- RaKCl3 (R-3, no. 148): r2SCAN+rVV10 computed direct band gap with SOC 5.35 eV
- Cs3SbSeS3 (R3c, no. 161): r2SCAN+rVV10 computed direct band gap with SOC 2.43 eV
- LiInI4O12 (P-1, no. 2): r2SCAN+rVV10 computed direct band gap with SOC 3.71 eV; vs experiment: band gap = 4.27 eV (optical diffuse reflectance)
- SrBi2O6Te (R3, no. 146): r2SCAN computed direct band gap with SOC 2.66 eV